Calculated properties

trigonal Br2SSn2 [P-3m1]
functional: r²SCAN+rVV10
D_calc: 4.80 g cm⁻³
E_hull (compound itself excluded from the hull): 84 meV atom⁻¹
E_coh: 3.22 eV per atom
measured: Br2SSn2 (hexagonal): density = 4.88 g/cm³

tetragonal FIPb [I4/mmm]
functional: r²SCAN+rVV10
volume per atom: 30 Å3/atom
measured: FIPb (P4/nmm): volume = 26.33 Å³/atom (293 K, diffraction)

half-Heusler CoSnTa
functional: DFT-PBEsol
reciprocal of the direction-averaged inverse hole effective mass: 1.218 m_e
G_Hill: 92.74 GPa
Hill-averaged Young's modulus: 237.8 GPa
elastic tensor component C11: 332.8 GPa
elastic tensor component C12: 106.5 GPa

CsKLaTaO5 [P4/nmm]
functional: DFT-r2SCAN
D_calc: 5.91 g cm⁻³
E_coh: 6.03 eV per atom

hexagonal AsCs2K [P63/mmc]
functional: DFT-HSE06
computed E_gap: 0.7 eV

orthorhombic ordered Ga0.2Al0.8As [Imm2]
functional: DFT (LDA)
remark: doubtful
electron effective mass m*: 0.31 m_e

ScInN2 [R3m], at 10 GPa
functional: vdW-DF-cx
volume per atom: 14 Å3/atom

CsPbO(CO3) [Cm]
functional: r²SCAN+rVV10
D_calc: 5.78 g cm⁻³
E_hull (compound itself excluded from the hull): 63 meV atom⁻¹
E_coh: 4.83 eV per atom